Simulation summary

triclinic C14H14Cl2N2OZn (No. 2), under an applied pressure of 1 GPa
functional: r2SCAN+D3(BJ)
lattice constant a: 7.324 Å
cell length b: 8.897 Å
c lattice constant: 10.40 Å
theoretical density: 1.797 g cm⁻³
average distance from each atom to its closest neighbor: 1.232 Å
minimum first-shell coordination distance d_min of O: 1.328 Å
measured: C14H14Cl2N2OZn (P-1): a = 7.981, b = 16.462, c = 19.508 Å (single crystal, 293 K, single-crystal X-ray diffraction, on the paper's own axes)

hexagonal Hf2GeN (No. 194)
functional: DFT-r2SCAN
lattice constant a: 3.241 Å
c lattice constant: 13.35 Å
theoretical density: 12.13 g cm⁻³
average distance from each atom to its closest neighbor: 2.388 Å

tetragonal Mo5Nb2Ta (No. 139), (001)-plane biaxial strain: -1%
functional: DFT-r2SCAN
lattice constant a: 4.482 Å
c lattice constant: 12.90 Å
theoretical density: 10.85 g cm⁻³
average distance from each atom to its closest neighbor: 2.754 Å
minimum first-shell coordination distance d_min of Ta: 2.751 Å
first-shell Ta bond distance (max.): 2.751 Å

monoclinic Pt3SnS3Se5 (No. 6), (001)-plane biaxial strain: +1%
functional: r2SCAN+D3(BJ)
lattice constant a: 6.429 Å
cell length b: 3.718 Å
c lattice constant: 10.89 Å
theoretical density: 7.620 g cm⁻³
average distance from each atom to its closest neighbor: 2.469 Å
minimum first-shell coordination distance d_min of Pt: 2.411 Å